DFT results

Within r²SCAN, Sn4CuSr in No. 11 is found to have an imaginary dielectric function ε2 (interband only) at 0.5 eV of 73, an imaginary dielectric function ε2 (interband only) at 0.75 eV of 53, an imaginary dielectric function ε2 (interband only) at 1 eV of 46, an imaginary dielectric function ε2 (interband only) at 1.25 eV of 39, an imaginary dielectric function ε2 (interband only) at 1.5 eV of 38 and an imaginary dielectric function ε2 (interband only) at 2 eV of 27.

Within HISS, Cd3ZnBa in No. 107 is found to have a lowest optical-branch frequency at the BZ center (negative for an imaginary mode) of 58.28 cm-1.

K2Cu3Se4O12 in No. 2 was studied in r²SCAN, where its incompressibility equals 28 GPa.

Ga2Ir3Mg3 in No. 71 was studied in r²SCAN, where its average partial charge on magnesium by Bader partitioning equals 1.61 e, its average partial charge on iridium by Bader partitioning equals -1.83 e and its average partial charge on gallium by Bader partitioning equals 0.33 e.

Y2SrGeN4 in No. 63 was studied in r²SCAN, where its ΔE_hull equals 68 meV per atom, its cohesive energy Ec equals 5.41 eV/atom and its density ρ equals 5.51 g/cc.

Within r2SCAN+rVV10 shifted to the HSE06 gap, KRb2CsCl4 in No. 10 is found to have a direct absorption onset at α = 1 μm⁻¹ of 6.29 eV, a calculated absorption onset energy minus bandgap of 0.04 eV, a direct absorption onset at α = 10 μm⁻¹ of 7.09 eV, a linear absorption coefficient (direct transitions, 589 nm) of 0.00 per μm and an ideal solar cell efficiency for a 0.5 μm thick absorber with direct absorption only of 0.0 %.

Within r²SCAN, ScIn(PO4)2 in I-4m2 (at 600 K) is found to have a frequency below which phonons contribute 50% of κL in 100 nm grains of 104 cm-1 and a frequency below which phonons contribute 90% of κL in 100 nm grains of 370 cm-1.

Np3TlK4O12 in No. 229 was studied in r²SCAN, where its magnitude of the spin contribution to the thallium magnetic moment in the presence of SOC equals 0.15 μ_B and its magnitude of the spin contribution to the neptunium magnetic moment in the presence of SOC equals 0.98 μ_B.

Experiment gives NiO (Fm-3m) a highest zone-centre phonon of 399 cm⁻¹ (at room temperature, by infrared reflectivity, on a single crystal). Within SevenNet-0 (machine-learned potential), nickelous oxide (NiO) in No. 225 (+1.6% biaxial strain parallel to (001), zero out-of-plane strain) (remark: not the ground state; without LO-TO splitting) is found to have a highest-frequency Γ mode without LO–TO splitting of 260 cm-1.

Within r2SCAN+rVV10, C7H7BBr2O4 in No. 2 is found to have a m* of holes at 9° from the a-axis of 1.5 m₀, a hole mass 10° off the (010) normal of 4.7 m₀ and a m* of holes at 5° from the normal to (001) of 37 m₀.

Experiment gives Ag8GeS6 (Pna21) a band gap of 1.39 eV (single crystal, photocurrent quantum yield spectra). Within DD-r2SCANH with spin-orbit coupling, argyrodite Ag8GeS6 (at the r2SCAN geometry) is found to have a calculated Eg^dir of 1.68 eV.

Within r2SCAN+rVV10, HfLiKCl6 in No. 163 is found to have an electron effective mass of 17.00 m₀.

Within r2SCAN + SOC, carborundum (SiC) in No. 136 is found to have a valence-band spin splitting of 0.00 meV, a valence-band spin-splitting coefficient α of 0.00 eV Å, a conduction-electron spin splitting of 0.00 meV and a spin-splitting coefficient αCB of 0.00 eV Å.

Within r2SCAN+U+rVV10, Cu2KTeCl8 in No. 2 is found to have a volume per atom of 26.2 A^3/atom.

A random alloy of Fe1.5Rh0.5MnAl in I4mm was studied in r²SCAN, where its average first-neighbour Fe–Fe interatomic distance equals 2.74 Å, its avg. NN spacing (Fe–Rh) equals 2.92 Å, its avg. NN spacing (Fe–Mn) equals 2.59 Å, its avg. NN spacing (Fe–Al) equals 2.60 Å, its average first-neighbour Rh–Rh interatomic distance equals 2.96 Å and its avg. NN spacing (Rh–Mn) equals 2.60 Å.

Pm-3m TmMg(110) on F-43m TmNiSb(110) was studied in r2SCAN+rVV10, where its minimum distance across the interface d_min equals 2.50 Å and its interface dipole (ID) equals 0.07 eV.

a (0001)-oriented Au2Rb6Se surface in No. 166 was studied in r2SCAN+rVV10, where its electron work function equals 2.31 eV.

Within r2SCAN+rVV10, LaBa5Te6 in No. 12 is found to have a (ρλ)_max (worst transport axis) of 62.1 ×10⁻¹⁶ Ω m².

Within HSE06, a germanium–oxygen divacancy in α-quartz germanium(IV) oxide (remark: the host may rearrange around v_Ge–v_O(0); v_Ge–v_O(0) may not be converged; v_Ge–v_O can rearrange into a lower defect; v_Ge can rearrange into a lower defect) is found to have a binding energy of the complex (energy cost of separating the pair) for V_Ge^0 + V_O^0 → (V_Ge–V_O)^0 of 3.80 eV.

Within r²SCAN, Au3Rb5Cs2O2 in No. 139 is found to have an E(VB) − E(VB−1) of 0.00 eV.

HgK6Se4 in No. 186 was studied in r2SCAN+rVV10, where its average partial charge on potassium by Bader partitioning equals 0.78 e, its average partial charge on mercury by Bader partitioning equals 0.27 e and its average partial charge on selenium by Bader partitioning equals -1.24 e.

NpBaLiF8 in No. 1 was studied in r2SCAN+U, where its ΔE_hull equals 9 meV per atom and its density ρ equals 5.14 g/cc.

RuZnCuO4 in No. 74 was studied in r²SCAN, where its bulk modulus divided by modulus of rigidity equals 3.26, its compressional wave velocity equals 6.11 km/s, its transverse sound velocity equals 2.85 km/s, its vm equals 3.21 km/s, its Debye temperature (ΘD) equals 431 K and its lower limit of lattice thermal conductivity equals 1.3 W m-1 K-1.

Pd4Pt2Au in C2/m was studied in r²SCAN, where its N_4d(EF) of Pd in states/(eV·Pd atom) equals 1.40, its N_5d(EF) of Pt in states/(eV·Pt atom) equals 1.81 and its N_5d(EF) of Au in states/(eV·Au atom) equals 0.43.

Within r²SCAN, stillwellite-type PrGeBO5 in P31 (at 600 K) is found to have a lattice thermal conductivity of 2.3 W m-1 K-1, a lattice thermal conductivity κl in the absence of isotopic disorder of 2.3 W m-1 K-1, a κph with boundary scattering for 100 nm grains of 2.0 W m-1 K-1, a lattice thermal diffusivity (D_lat) of 0.75 mm²/s, a constant-volume heat capacity of 3.02 MJ/(m³ K) and a heat-capacity-weighted relative anharmonic linewidth (% of phonon frequency) of 4.2.

Within r²SCAN, a (001)-oriented Ag2SrSi2 surface in No. 139 (outermost layer a half-occupied layer of Ag, subsurface Si) is found to have an electron work function of 3.99 eV.

Within r2SCAN+rVV10, NbFeS5 in No. 11 is found to have a Fe root mean square displacement (1D RMSD) at 298 K of 0.109 Å, a Nb root mean square displacement (1D RMSD) at 298 K of 0.082 Å and a S root mean square displacement (1D RMSD) at 298 K of 0.099 Å.

PdAg2Cs3Cl9 in No. 164 was studied in r2SCAN+rVV10, where its spectral position of the reflectivity minimum equals 400 nm and its R at the reflectance dip equals 1 %.

Within r2SCAN shifted to the HSE06 gap, Be2CdKF8 in No. 12 is found to have a calculated absorption onset energy minus bandgap of 0.17 eV, a linear absorption coefficient (direct transitions, 589 nm) of 0.00 per μm and an ideal solar cell efficiency for a 0.5 μm thick absorber with direct absorption only of 5.8 %.

IrFeTaTi in No. 216 was studied in r²SCAN, where its Drude plasma energy ħΩ_p equals 3.99 eV, its root-mean-square Fermi velocity equals 3.98 ×10⁵ m/s, its resistivity–mean free path product (ρλ) equals 12.8 ×10⁻¹⁶ Ω m² and its spin polarization P of the electric current equals 38 %.

Within r²SCAN, the 121Sb Mössbauer spectrum of NaSb2F7·H2O in No. 14 is found to have an average isomer shift relative to InSb of -6.21 mm/s.

Within r²SCAN, LaNi2SnN in Cmcm is found to have a volume per atom of 16.4 A^3/atom.